| Formula | Symmetry | System | Theory | Remark | Result | expt. |
|---|---|---|---|---|---|---|
| LaHfZrIr2 | I-4m2 | - | r2SCAN | - | average QTAIM atomic volume of La 23.2 Å^3; average QTAIM atomic volume of Hf 15.5 Å^3; average QTAIM atomic volume of Zr 15.0 Å^3; average QTAIM atomic volume of Ir 29.8 Å^3 | - |
| tetragonal AsCdPd5 | P4/mmm, no. 123 | - | r2SCAN | - | elastic modulus c11 204 GPa; elastic modulus c12 139 GPa; elastic modulus c13 123 GPa; elastic modulus c33 210 GPa; elastic modulus c44 57.6 GPa; elastic modulus c66 74.6 GPa | - |
| NaCl-type GaN | - | - | r2SCAN | without LO-TO splitting | highest optical phonon frequency at Γ 251 cm⁻¹ | GaN (F-43m): highest zone-centre phonon 552 cm⁻¹ |
| tetragonal In5Ir4Pd | P4/mmm, no. 123 | - | r2SCAN | - | optical reflectivity R at 450 nm 43 %; optical reflectivity R at 550 nm 46 %; optical reflectivity R at 633 nm 51 %; optical reflectivity R at 650 nm 52 % | - |
| orthorhombic Ba2O7Sb2 | Imma, no. 74 | absolute temperature 300 K | r2SCAN | - | κph 3.0 W/mK; κ_lat without phonon-isotope scattering 3.0 W/mK; κph with boundary scattering for 100 nm grains 2.3 W/mK; phonon thermal diffusivity 1.3 mm²/s; constant-volume volumetric heat capacity ρc_v 2.23 MJ/(m³ K); heat-capacity-weighted anharmonic linewidth-to-frequency ratio in percent 2.3 | - |
| triclinic La5MnO16Os3 | P-1, no. 2 | - | HSE06 | - | calculated energy band gap 1.78 eV | - |
| monoclinic CrI8Mg3 | C2/m, no. 12 | - | r²SCAN+U+rVV10 | - | first-neighbor distance r(Cr–I) 2.77 Å; first-neighbor distance r(Mg–I) 2.88 Å | - |
| monoclinic Os3Pd4 | C2/m, no. 12 | in the unit cell of Fe3Pd4 | PBEsol | - | DOS within ~0.2 eV of EF 0.915 states/eV per atom; Hill-averaged shear modulus GH 171.8 GPa; E_VRH 447.3 GPa; Poisson's ratio (Voigt–Reuss–Hill average) 0.302; longitudinal wave speed cL in a polycrystal 5.868 km s⁻¹; shear sound speed (polycrystalline) 3.126 km s⁻¹ | - |
| BaSb4 | P21/c | on the lattice of CaSb4 | PBEsol | - | DOS within ~0.2 eV of EF 0.335 states/eV per atom | - |
| Mg3VO4 | Cmmm | (241) surface, ending in Mg3VO4 over Mg3VO4 | r²SCAN+U | - | outward relaxation of surface V atoms relative to the slab center 0.11 Å | - |
| ThCu4Au | F-43m | - | r2SCAN | - | unscreened Drude plasma energy 4.16 eV; lowest bulk plasmon energy 11.89 eV; percentage of solar radiation absorbed by an opaque slab 44 %; visible light transmittance of a 10 nm film 14 %; ⟨ε2^inter⟩ (800–2500 nm) 20 | - |
| BaB2Se6(001) on a Cu2GeSe3(010) substrate | - | - | r²SCAN+rVV10 with HSE06 band edges | - | ΔEv (BaB2Se6 relative to Cu2GeSe3) -0.61 eV; ΔEc (BaB2Se6 relative to Cu2GeSe3) 1.50 eV | - |
| monoclinic NiP2 | C2/c, no. 15 | - | r2SCAN | - | hull distance 20 meV atom⁻¹; cohesive energy per atom 4.22 eV per atom; ρ_calc 4.55 g/cm³ | density 4.62 g/cm³ |
| orthorhombic AsSbSr3 | Pmmn, no. 59 | - | r²SCAN+rVV10 shifted to the HSE06 gap | - | calculated absorption onset relative to the band gap 0.15 eV; photon energy at which the direct absorption coefficient reaches 10 μm⁻¹ 2.16 eV; optical absorption coefficient for vertical transitions at a wavelength of 589 nm 6.7 per μm; ideal solar cell efficiency η (thickness L = 0.5 μm, direct absorption) 26.6 % | - |
| orthorhombic Lu2O5Zr | Cmcm, no. 63 | interstitial H | r²SCAN with HSE06 band edges | further charges may be stable | E(+1/-1) - E_VBM 3.89 eV; E_CBM - E(+1/-1) 1.91 eV | - |
| BaSrMnWO6 | F-43m | - | r²SCAN+U | - | formation energy -2.77 eV per atom | - |
| tetragonal AuLaMg2Sn | I4mm, no. 107 | - | r2SCAN | - | plasma frequency 3.5 eV; ⟨v_F²⟩^(1/2) 0.53 ×10⁶ m/s; electronic density of states N(EF) for both spin directions 0.41 per eV per atom; λep 0.35; transport EPC parameter 0.32; λtr-weighted median phonon energy 8.7 meV | - |
| Ag2IrF6 | C2/m | - | HSE06 | - | calculated energy band gap 1.68 eV | - |
| tetragonal AuIrSc2 | P4/mmm, no. 123 | - | r2SCAN | - | first-neighbor distance r(Sc–Au) 2.86 Å; first-neighbor distance r(Sc–Ir) 2.86 Å | - |
| monoclinic F7GeLa | P2_1/c, no. 14 | - | HSE06 | - | calculated Eg^dir 8.88 eV; calculated Eg (with SOC) 8.82 eV | - |
| Cd4TeSe2S | I-42m | Eu on Cd's site, in the growth that favours it most | r²SCAN+rVV10 with HSE06 band edges | - | defect formation energy with EF halfway between the VBM and CBM 1.28 eV | - |
| triclinic GeNi8Si7 | P-1, no. 2 | absolute temperature 300 K | r2SCAN | - | median MFP of heat-carrying phonons 43 nm; median group velocity of heat-carrying phonons 3.8 km s⁻¹; median τ of heat-carrying phonons 10 ps | - |
| La2InGaSe5 | Cmc21 | - | r²SCAN+rVV10 | - | elastic modulus c44 1.8 GPa; elastic modulus c55 40.4 GPa; elastic modulus c66 0.0 GPa | - |
| hexagonal GeOsSc | P-62m, no. 189 | As atom occupying a Ge lattice site (next to 6 Os and 3 Sc), 1 in every 9 substituted | PBEsol | - | DOS within ~0.4 eV of EF 0.341 states/eV per atom | - |
| orthorhombic O5TaTiTl | Pnma, no. 62 | - | r²SCANh | - | calculated energy band gap 3.77 eV | - |
| LaIr3 | R-3m | - | HSE06 | - | formation energy -0.58 eV per atom | - |
| Pt2Si(112)/YPtSb(110) | - | - | r²SCAN+rVV10 with HSE06 band edges | this method failed a lab check: a barrier's change between two metals on one substrate | Schottky barrier Φn 0.681 eV; Schottky barrier Φp -0.0384 eV | - |
| tetragonal GaLa2Sb4 | P-4m2, no. 115 | neutral interstitial B, relative to the pure elements, supercell of 28 atoms | mBEEF | doubtful: it includes the strain energy of another functional's geometry | ΔEf 2.62 eV | - |
| tetragonal GeIn4Sb2Te | I-42m, no. 121 | - | r²SCAN+rVV10 | - | dE_g/dP 116 meV/GPa; calculated dE_g/d ln V -5.26 eV; calculated volume deformation potential of the minimum direct band gap -5.26 eV; K 45.3 GPa | - |
| GaSb/In0.125Ga0.875P0.125Sb0.875 on AlAs0.125Sb0.875(001) | - | - | HSE06 with spin–orbit coupling | - | ΔEc (In0.125Ga0.875P0.125Sb0.875 relative to GaSb) -0.148 eV; ΔEv (GaSb relative to In0.125Ga0.875P0.125Sb0.875) 0.027 eV; calculated Eg(GaSb) 0.598 eV; calculated Eg(In0.125Ga0.875P0.125Sb0.875) 0.477 eV | - |
| monoclinic Al3Ga3N5P | Cm, no. 8 | - | HSE06 | - | calculated largest gap near EF 0.921 eV; calculated energy gap between occupied and unoccupied states 0.921 eV | - |
| Ti(0001) on a cubic C(100) substrate, fit 3 | - | - | r²SCAN+rVV10 | - | shortest film–substrate distance 2.09 Å; interface dipole (ID) -0.222 eV | - |